DFT results

When monoclinic yttrium arsenate [#14] is calculated with GGA-PBEsol, the volume is 11.0 Å³/atom. Experiment gives YAsO4 (I41/amd) a volume of 12.40 Å³/atom (diffraction). When rhombohedral BiLi2IO6 [#148] is calculated with r²SCAN, the volume is 12.1 Å³/atom. When hexagonal scandium monoxide [#194] is calculated with r²SCAN, the volume is 11.1 Å³/atom. We ran SevenNet-l3i5 (machine-learned potential) on monoclinic Al2SeSTe [#9] and found that its volume is 28.3 Å³/atom. When tetragonal Sr2H2Te [#139] is calculated with HSE, the volume is 22.6 Å³/atom. We ran r²SCAN on monoclinic scandium tin sulfide (Sc4SnS8) [#12] and found that its volume is 22.4 Å³/atom. We ran AM05 on monoclinic KCsC8N6 [#8] and found that its volume is 22.0 Å³/atom. We ran r²SCAN on rhombohedral CdBaPH [#166] and found that its volume is 23.3 Å³/atom. We ran r2SCAN+rVV10 on La3ScTe6 [Pnnm] and found that its volume is 32.4 Å³/atom. When monoclinic Mg2Zn4Se4TeS [#8] is calculated with HSE, the volume is 24.6 Å³/atom. When hexagonal intermetallic Mg3Ga2Al3 [#194] is calculated with r²SCAN, the volume is 19.3 Å³/atom. We ran r²SCAN on orthorhombic intermetallic Ag5Au3Al6 [#38] and found that its volume is 16.4 Å³/atom. We ran HSE on tetragonal In2SbSe [#123] and found that its volume is 26.4 Å³/atom. We ran r2SCAN+U on monoclinic lithium manganese oxide (Li6Mn5O10) [#8] and found that its volume is 9.9 Å³/atom. When trigonal copper indium diselenide [#156] is calculated with GGA-PBEsol, the volume is 24.0 Å³/atom. Measurements on CuInSe2 (I-42d) find a volume of 24.30 Å³/atom (293 K, diffraction). We ran r2SCAN+rVV10 on triclinic C12H34B12N4 [#2] and found that its volume is 8.2 Å³/atom. We ran r²SCAN on monoclinic AuSi7O16 [#5] and found that its volume is 14.6 Å³/atom. We ran HSE on hexagonal zirconium molybdenum phosphide (ZrMoP) [#189] and found that its volume is 15.7 Å³/atom. When monoclinic GaSb3SeTe5 [#6] is calculated with rev-vdW-DF2, the volume is 31.7 Å³/atom. We ran PET-OMat-S (machine-learned potential) on ScHf5N6 [C2/m] (at 4 GPa) and found that its volume is 11.4 Å³/atom. We ran GGA-PBEsol on hexagonal nickel cobalt germanide (NiCo5Ge3) [#193] and found that its volume is 11.2 Å³/atom. We ran PET-OMat-S (machine-learned potential) on tetragonal iron palladium [#141] (+1% isotropic strain within the (001) plane) and found that its volume is 14.0 Å³/atom. We ran GGA-PBEsol on monoclinic BiIn2YSeS3 [#6] and found that its volume is 25.7 Å³/atom. We ran r²SCAN on Co4Al [I4/m] and found that its volume is 11.3 Å³/atom. We ran r²SCAN on cubic intermetallic Dy6Cu16Al7 [#225] and found that its volume is 15.8 Å³/atom. We ran r²SCAN on trigonal niobium nitride (Nb3N2) [#162] and found that its volume is 12.4 Å³/atom. When tetragonal magnesium cadmium zinc telluride (Mg2CdZnTe4) [#115] (6 GPa) is calculated with rMS-RPBEl, the volume is 29.7 Å³/atom. When tetragonal beryllium manganese sulfide (BeMnS2) [#122] is calculated with WC, the volume is 16.7 Å³/atom. When tetragonal Ca4As2S [#122] is calculated with r²SCAN, the volume is 24.6 Å³/atom. We ran r²SCAN on monoclinic intermetallic Y3Au4Ga7 [#12] and found that its volume is 19.1 Å³/atom. When tetragonal Al2BeSiP4 [#121] is calculated with r²SCAN, the volume is 18.6 Å³/atom. When monoclinic indium aluminum tin oxide (InAlSnO5) [#12] is calculated with r2SCAN+rVV10, the volume is 13.7 Å³/atom.